First-principles data

Within HSE06, cubic Na3SbSe4 is found to have a calculated bandgap energy of 1.93 eV. NbV2W2 (space group R-3m) was studied in r2SCAN, where its G equals 50.9 GPa, its tensile modulus equals 142 GPa, its Poisson's ratio equals 0.40, its crystallographic density Dx equals 12.2 g/cc, its hydrostatic bulk modulus equals 230 GPa and its universal elastic anisotropy (AU) equals 0.93. Within PBEsol, hexagonal Pd2Ge (space group #189) (-3% biaxial strain in the (0001) plane) is found to have a lowest zone-centre optic mode frequency (negative when imaginary) of 63.69 cm⁻¹. tetragonal SrWO4 (-0.8% uniaxial strain along [110]) was studied in HSE06, where its calculated lowest direct bandgap equals 6.061 eV. A (10-11)-oriented surface of Rb6HgSe4 (space group #186) (outermost layer half a layer of Rb, subsurface Rb and Rb3Se2 and, on the other side, outermost layer half a layer of Rb, subsurface Se) was studied in r²SCAN+rVV10, where its mean surface excess energy per unit area equals 0.38 J m-2 and its isotropic part of the mean tensile surface stress equals 0.0 N/m. CuSe3O9 (space group #9) was studied in r²SCAN+U, where its main component Vzz of the EFG tensor at Cu equals -18.7 ×10²¹ V/m², its electric field gradient asymmetry η at the copper nucleus equals 0.43, its Cu NQCC (absolute value) equals 99.6 MHz and its highest-frequency Cu NQR line equals 51.3 MHz. Within r²SCAN with HSE06 band edges, the point defect H_i in BiGaIr2S6 (space group #11) (in the growth that favours it most) is found to have a defect formation energy of the +1 charge state for EF at the valence band edge of 0.71 eV and a defect formation energy of the -1 charge state for EF at the valence band edge of 2.74 eV. Within PBEsol+DMFT, Co8Fe4AlSi3 (space group #221) is found to have a long-time d-shell moment in the paramagnet (maximum over sites) of 2.508 μ_B and a highest instantaneous on-site magnetic moment of the d electrons of 2.721 μ_B. Fm-3m TiC(100) on Fm-3m ThP(100) was studied in r²SCAN+rVV10, where its W_sep equals 1.55 J m-2, its closest atomic contact across the interface equals 2.64 Å and its contact potential difference Φ(TiC) − Φ(ThP) equals 1.73 eV. KNaCdSnS4 (space group I-4) was studied in r2SCAN, where its ΔHf equals -1.01 eV atom⁻¹. Zr3SnN (space group #63) was studied in N12, where its ΔHf equals -1.10 eV atom⁻¹. Pd5PtIn6 (space group #65) was studied in r2SCAN, where its unscreened plasma frequency equals 7.02 eV, its root mean square (RMS) electron velocity on the Fermi surface equals 10.4 ×10⁵ m/s, its interconnect figure of merit ρλ equals 10.6 ×10⁻¹⁶ Ω m², its lowest plasma frequency ωp equals 6.77 eV, its max. plasma freq. equals 7.34 eV and its electrical resistivity times electron mean free path (ρ·λ) for transport along the best axis equals 9.80 ×10⁻¹⁶ Ω m². Cd4HgSeTe4 (space group #82) (+2.4% uniaxial strain along [110], other dimensions held) was studied in PBEsol, where its lowest zone-centre optic mode frequency (negative when imaginary) equals 33.15 cm⁻¹. Within r2SCAN, Ca3Ni4Ga4 (space group #217) is found to have an ωp of 2.9 eV, an rms electron speed at EF of 0.38 ×10⁶ m/s, a logarithmic average phonon frequency ω_log of 16 meV, a coupling-weighted RMS phonon energy of 19 meV, a λ⟨(ħω)²⟩ of 95 meV² and a phonon energy ħω where cumulative λ(ω) reaches λ/2 of 16 meV. mixed-valence perovskite CsAuI3 was studied in revPBE+D3, where its mean atomic volume equals 41.1 A^3/atom. Experiment gives it a volume of 41.49 Å³/atom (297 K, diffraction). AlTaO4 (space group #216) (on the lattice of AlVO4) was studied in SCAN, where its calculated bandgap energy equals 5.52 eV. The point defect V_Ti in beta-Ba2TiO4 was studied in r²SCAN with HSE06 band edges (remark: further charges may be stable), where its (3+/2+) defect level above the top of the valence band equals 0.79 eV, its (3+/2+) defect level below the bottom of the conduction band equals 4.94 eV, its (2+/1+) defect level above the top of the valence band equals 1.54 eV, its (2+/1+) defect level below the bottom of the conduction band equals 4.19 eV, its (1+/0) defect level above the top of the valence band equals 1.99 eV and its (1+/0) defect level below the bottom of the conduction band equals 3.74 eV. The point defect O_As in BaAs2 (space group #7) (site 2a at 0.9 0.35 0.71, in the growth that favours it most) was studied in r²SCAN+rVV10 with HSE06 band edges, where its defect formation energy of the +1 charge state for EF at the valence band edge equals 1.32 eV and its defect formation energy of the -1 charge state for EF at the valence band edge equals 1.77 eV. amorphous Al50Si50 oxynitride with 10% N was studied in r²SCAN+rVV10 (remark: a learned potential made the glass), where its harmonic specific heat at 500 K equals 0.990 kJ/(kg K) and its harmonic specific heat at 600 K equals 1.05 kJ/(kg K). Within LDA, Hf6IrGa2 (space group P-62m) (at 8 GPa) is found to have an electronic density of states near the Fermi level (within about 0.2 eV) of 0.927 states/eV per atom. The N 1s photoelectron line of BN (space group #42) was studied in HSE06, where its core-electron binding energy (CEBE) measured from the VB top equals 395.62 eV. FeNi4Zn (space group #12) was studied in r2SCAN, where its mean atomic volume equals 11.1 A^3/atom. Within r2SCAN, Sc6BiP2S3 (space group #12) is found to have a Sc 3d partial density of states at the Fermi level per eV per Sc atom of 0.64, a Bi 6s partial density of states at the Fermi level per eV per Bi atom of 0.004, a Bi 6p partial density of states at the Fermi level per eV per Bi atom of 0.16, a P 3p partial density of states at the Fermi level per eV per P atom of 0.045 and a S 3p partial density of states at the Fermi level per eV per S atom of 0.057. Gd2SCl4 (space group #15) was studied in r²SCAN+rVV10 (remark: the magnetic order is undecided), where its net spin moment equals 0.00 μB per atom.